DFT results

TaNbVO6 [P-31c, No. 163] / r2SCAN+U / maximum integrated spin magnetization within an atomic sphere: 2.02 μ_B
Mo2S3 [P21/m, No. 11] / GFN1-xTB (tight binding) (remark: doubtful: it relaxed to a cell whose proportions differ from the given one's by over 8%) / volume per atom: 19 Å3/atom [experimental value: volume 16.48 Å³/atom (diffraction)]
LaIrGaN [P4/nmm, No. 129] / r2SCAN meta-GGA / electron occupation of the 4s subshell per gallium atom: 1.0 / centre of gravity of the occupied Ga 4s states with respect to the Fermi energy: -7.33 eV / electron occupation of the 4p subshell per gallium atom: 1.9 / centre of gravity of the occupied Ga 4p states with respect to the Fermi energy: -3.54 eV / electron occupation of the 2p subshell per nitrogen atom: 4.0 / centre of gravity of the occupied N 2p states with respect to the Fermi energy: -3.13 eV
Ni2ZnGa [P4/mmm] / r2SCAN meta-GGA / electric field gradient (EFG) V_zz at nickel nuclei: -1.57 ×10²¹ V/m² / electric field gradient asymmetry η at the nickel nucleus: 0.52 / absolute value of the nuclear quadrupole coupling constant of nickel: 6.13 MHz / highest Ni NQR frequency: 3.20 MHz / electric field gradient (EFG) V_zz at zinc nuclei: -1.18 ×10²¹ V/m² / electric field gradient asymmetry η at the zinc nucleus: 0.00
MgAlTiS4 [Imma, No. 74] / r2SCAN meta-GGA / average QTAIM atomic volume of Mg: 6.4 Å³ / average QTAIM atomic volume of Al: 4.8 Å³ / average QTAIM atomic volume of Ti: 9.9 Å³ / average QTAIM atomic volume of S: 28.9 Å³
NdCuAl3 [I4mm] / r2SCAN meta-GGA / Nd 5d PDOS at E_F (states/eV/Nd atom): 0.50 / Cu 3d PDOS at E_F (states/eV/Cu atom): 0.058 / Al 3p PDOS at E_F (states/eV/Al atom): 0.17
CuGa3As2Se2 [P-4m2, No. 115] / HSE06 hybrid DFT / computed E_gap: 1.0 eV
NaCrSe2 [R-3m, No. 166] / r2SCAN with spin–orbit coupling / local orbital moment on Se for spin quantisation along the a axis: 0.003 μ_B